As1 Au2 Sr2 Zn1 (space group Pmma)
functional: r2SCAN meta-GGA
compression modulus: 56 GPa

CuPuO2(OH)4·2H2O (space group P1)
functional: r2SCAN+rVV10
magnetization M: 0.0 μB per atom

SbAsO3 (space group P21/c)
functional: r2SCAN+rVV10
crystal density: 4.83 g/cc
formation energy ΔE_cp relative to the most competing phases: 42 meV atom⁻¹
cohesive energy: 4.23 eV/atom

Cl1 N1 Zr1 (space group R-3m)
functional: PET-OMat-S+D3(BJ) (machine-learned potential)
volume per atom: 17 A^3/atom
lab value: volume = 17.29 Å³/atom (diffraction)

C2 La1 Ni1 (space group Cc)
functional: phonons alone in r2SCAN, at 300 K
electron λ_mfp(300 K): 2.7 nm

Ba1 Pd1 Sb2 (space group Cmcm)
functional: PBEsol with the coupling to phonons
electronic specific heat coefficient γ: 3.64 mJ/(mol K²)

Ag1 Bi1 Cr2 O6 (space group Imm2)
functional: r2SCAN meta-GGA
crystal density: 7.92 g/cc
formation energy ΔE_cp relative to the most competing phases: 111 meV atom⁻¹
cohesive energy: 4.52 eV/atom
electronic density of states at the Fermi level N(E_F): 0.18 per eV per atom

Ba2 O10 Pb2 Ti3 (space group C2)
functional: r2SCAN+rVV10
magnetization M: 0.0 μB per atom

Cd1 Cl1 I1 (space group Pna2_1)
functional: r2SCAN meta-GGA
crystal density: 4.00 g/cc
formation energy ΔE_cp relative to the most competing phases: 59 meV atom⁻¹
cohesive energy: 2.20 eV/atom

C1 K4 O5 (space group P2_1)
functional: r2SCAN meta-GGA
volume per atom: 17 A^3/atom

defect chalcopyrite CdGa2Se4
functional: HSE06+D3
volume per atom: 25 A^3/atom
lab value: volume = 25.28 Å³/atom (diffraction)

BeIBr (space group Pmc21)
functional: rev-vdW-DF2
crystal density: 4.32 g/cc

Ga1 O6 Sn2 Ta1 (space group R3)
functional: HSE06 hybrid DFT
theoretical minimum direct band gap: 3.16 eV

body-centered tetragonal In, under 0.5 GPa
functional: r2SCAN meta-GGA
mean density of states in a window of roughly ±0.2 eV centred on E_F: 0.417 states/eV per atom
average Fermi velocity: 15.89 10⁵ m/s
Drude plasma energy ħω_p averaged over directions: 10.96 eV
ħω_p,ab: 11.16 eV
unscreened plasma frequency along c: 10.53 eV
orientation-averaged ρλ product: 6.993 10⁻¹⁶ Ω m²
lab value: In (I4/mmm) at ambient pressure: plasma energy = 10.9 eV (unrestricted Drude plus two-Lorentz fit)

alpha-LiFeO2-type LiInO2
functional: r2SCAN+rVV10
crystal density: 5.94 g/cc
formation energy ΔE_cp relative to the most competing phases: -44 meV atom⁻¹
cohesive energy: 4.49 eV/atom

Al1 B2 N3 (space group I-4m2), (100) plane strained biaxially by +1%, remaining dimensions unchanged
functional: PET-OMat-S (machine-learned potential)
strain-induced change in total energy: 3.424 meV atom⁻¹
mean in-plane stress σ_∥ (positive = tensile): 7.380 GPa